Crystal	Space group	Case	Theory	Remark	Result	experiment
h-yttrium manganite	P6$_{3}$cm	at T = 300 K	r2SCAN+U	-	phonon frequency at which cumulative κ$_{lat}$ reaches 50% of the total 66 1/cm; phonon frequency at which cumulative κ$_{lat}$ reaches 90% of the total 133 1/cm	-
Co$_{4}$MgO$_{8}$	R3m	-	r2SCAN+U	-	Néel transition temperature 87 K; magnetic transition temperature from mean-field theory (MFT) 132 K; Curie-Weiss temperature θ$_{CW}$ -43 K; width of the magnon spectrum 80 meV; highest magnon speed 8.8 km s⁻¹	-
K$_{2}$CeP$_{2}$O$_{8}$	P2$_{1}$/c	-	r²SCAN	-	mean atomic volume 13.7 A^3/atom	K2CeP2O8 (I41/amd): volume = 15.86 Å³/atom (diffraction)
Np$_{3}$KCs$_{2}$O$_{12}$	R$\bar{3}$m	-	r²SCAN	-	number of electrons in occupied 5f states per Np atom 3.5; occupied Np 5f band centre relative to the VBM -2.21 eV; number of electrons in occupied 2p states per O atom 4.4; occupied O 2p band centre relative to the VBM -2.35 eV	-
ordered Si$_{1.5}$Sn$_{0.5}$C	P3m1	substitutional O on the C site (OC) (site 2 of 4), sublattice concentration 1/12	HSE06	doubtful: it includes the strain energy of another functional's geometry	substitution energy -2.86 eV	-
(C$_{2}$H$_{6}$OS)(CHBr$_{3}$)	Cc	-	r2SCAN+rVV10	-	d$_{NN}$(C–H) 1.09 Å; d$_{NN}$(O–S) 1.52 Å; d$_{NN}$(C–Br) 1.94 Å	-
Al$_{2}$CuRh$_{4}$Fe	P4/mmm	-	r²SCAN	-	magnetic moment 0.60 μB per atom	-
Ag5IO6	R-3c	-	r²SCAN	-	electron mass m* in the basal (ab) plane 0.49 m₀; effective electron mass in the c direction 0.61 m₀	-
P6$_{3}$/mmc BN(0001)/P$\bar{4}$m2 InGaAs$_{2}$(100) [zincblende (110)] junction	-	-	r2SCAN+rVV10	-	work of separation 0.268 J/m^2; shortest interatomic distance across the interface 3.38 Å; interface dipole barrier -0.314 eV	-
Ta$_{3}$Au on a Ge(111) substrate	-	-	r²SCAN	-	areal energy density of the interface 0.73 J/m^2	-
ordered Hf$_{0.25}$Zr$_{0.75}$O$_{2}$	I$\bar{4}$2m	+0.75% (100) biaxial strain	HSE06+BSE	-	E$_{b}$^exc of the direct-exciton ground state 0.409 eV; energy of the lowest optically active exciton 5.340 eV; lowest photon energy hν with α ≥ 10 μm⁻¹ 5.202 eV; R(589 nm) 15.59 %; 589 nm refractive index 2.305	-
SrMg3Cd2	P6/mmm	-	r²SCAN	-	mass density 4.084 g/cc; average nearest-neighbor distance 3.085 Å; a-axis lattice constant 6.112 Å; lattice parameter c 4.843 Å; average of the 6 shortest interatomic distances from the Cd site 2.996 Å	-
Sc3NiC4	Immm	-	r²SCAN	-	critical temperature T$_{c}$ (Coulomb pseudopotential μ* = 0.10) 0.00 K; critical temperature T$_{c}$ (Coulomb pseudopotential μ* = 0.16) 0.00 K	-
a-O-Hf-Si-N (18.2 at.% Hf, 18.2 at.% Si and 18.2 at.% N, balance O)	-	substitutional H on the O site (HO), arithmetic mean over sites	HSE06	this method failed its lab check in oxides; a learned potential made the glass	(+1/0) donor level above the valence band 3.61 eV; (+1/0) donor level below the conduction band 0.78 eV; (0/-1) acceptor level above the valence band 2.59 eV; (0/-1) acceptor level below the conduction band 1.79 eV; (+1/-1) transition level above the valence band 3.10 eV; (+1/-1) transition level below the conduction band 1.28 eV	-
TiMg$_{6}$O$_{8}$	Fm$\bar{3}$m	substitutional Li on the Mg site (LiMg)	DD-RSH-CAM	further charges may be stable	(0/-1) acceptor level above the valence band 1.91 eV; (0/-1) acceptor level below the conduction band 5.85 eV	-
NiCu$_{2}$GeSe$_{4}$	C2	-	r²SCAN	-	largest on-site spin moment (sphere-integrated) 1.18 μB	-
quartz (silica)	P3$_{2}$21	substitutional Cd on the Si site (CdSi), growth conditions giving the lowest defect formation energy	r2SCAN with HSE06 band edges	further charges may be stable	formation energy in the -1 charge state with the Fermi level at the valence band maximum 7.65 eV; formation energy in the -2 charge state with the Fermi level at the valence band maximum 11.96 eV	-
NbLaGe	P4/nmm	-	r²SCAN	-	formation enthalpy -0.66 eV atom⁻¹	-
Al$_{9}$Cu$_{2}$Ag$_{2}$Ni$_{2}$	P3m1	substitutional Mg on the Cu site (MgCu) (site 2 of 2), sublattice concentration 1/6	GAM	doubtful: it includes the strain energy of another functional's geometry	substitution energy 1.38 eV	-
Cu$_{8}$Ge$_{3}$	C2/m	-	r²SCAN	-	C11 215 GPa; C12 113 GPa; C13 103 GPa; C22 185 GPa; C23 111 GPa; C33 178 GPa	-
PbHgP$_{14}$	Pnma	substitutional Si on the P site (SiP), Wyck. 4c, x/a = 0.09, y/b = 0.25, z/c = 0.39	r2SCAN with HSE06 band edges	further charges may be stable	number of unpaired electrons (q = +1) 0.00; number of unpaired electrons (q = 0) 1; number of unpaired electrons (q = -1) 0.00	-
Cd2ZnSe3	Imm2	electrons	HSE06 + SOC	-	Seebeck coefficient (1e+18 cm⁻³ doping, 900 K) -370 uV/K; Seebeck coefficient (1e+19 cm⁻³ doping, 900 K) -186 uV/K; Seebeck coefficient (1e+20 cm⁻³ doping, 900 K) -63 uV/K	-
Sr$_{3}$CoC$_{3}$N$_{3}$	P6$_{3}$/m	Co vacancy (VCo), growth conditions giving the lowest defect formation energy	r2SCAN with HSE06 band edges	further charges may be stable	formation energy in the +3 charge state with the Fermi level at the valence band maximum 2.19 eV; formation energy in the +2 charge state with the Fermi level at the valence band maximum 2.20 eV; formation energy in the +1 charge state with the Fermi level at the valence band maximum 2.28 eV	-
RhMnTe	F$\bar{4}$3m	-	r²SCAN	-	normalized volume derivative of the magnetic moment, (V/M)(dM/dV) 0.32; bulk modulus B 114 GPa	-
a-ZnInO$_{x}$ (Zn:In = 77:23)	-	-	r2SCAN with HSE06's shift	a learned potential made the glass	n (λ = 633 nm) 2.152	-
ZnAlCrS4	Imma	-	r²SCAN	-	magnetic moment 0.00 μB per atom	-
SnAuCe	P6$_{3}$/mmc	-	r²SCAN	-	electronic density of states N(E$_{F}$) with SO coupling 0.30 per eV per atom	-
ordered Ga$_{0.5}$Al$_{0.5}$N	P3m1	-	r2SCAN shifted to the HSE06 gap	-	direct absorption onset at α = 1 μm⁻¹ 4.24 eV; theoretical absorption edge offset above E$_{g}$ 0.02 eV; direct absorption onset at α = 10 μm⁻¹ 5.14 eV; direct contribution to the absorption coefficient at 589 nm 0.00 per μm; ideal solar cell efficiency η (thickness L = 0.5 μm, direct absorption) 0.0 %	-
Al$_{9}$NbTa$_{2}$	Fmmm	-	r²SCAN	-	mean density of states in a window of roughly ±0.4 eV centred on E$_{F}$ 0.160 states/eV per atom	-
ZnCu$_{6}$Rh	P$\bar{6}$m2	-	r²SCAN	-	mean net atomic charge of Rh from Bader analysis -0.45 e; mean net atomic charge of Cu from Bader analysis 0.02 e; mean net atomic charge of Zn from Bader analysis 0.31 e	-
Sc2O2Te	P63/mmc	-	r²SCAN	-	interband threshold energy E$_{ib}$ 1.24 eV; solar absorptance of an opaque sample 72 %; visible light transmittance of a 10 nm film 57 %; hyperbolic bandwidth 0.00 eV; absorptive part ε$_{2}$ of the interband dielectric function averaged from 800 to 2500 nm 0.77	-
Sr2RhPdAl6	R-3m	-	r²SCAN	-	ε″ (interband, 0.5 eV) 35; ε″ (interband, 0.75 eV) 33; ε″ (interband, 1 eV) 30; ε″ (interband, 1.25 eV) 29; ε″ (interband, 1.5 eV) 27; ε″ (interband, 2 eV) 20	-